Laboratory data

[measured] In4Ag9 (P-43m, Z = 4, diffraction): cell volume = 976.8 Å³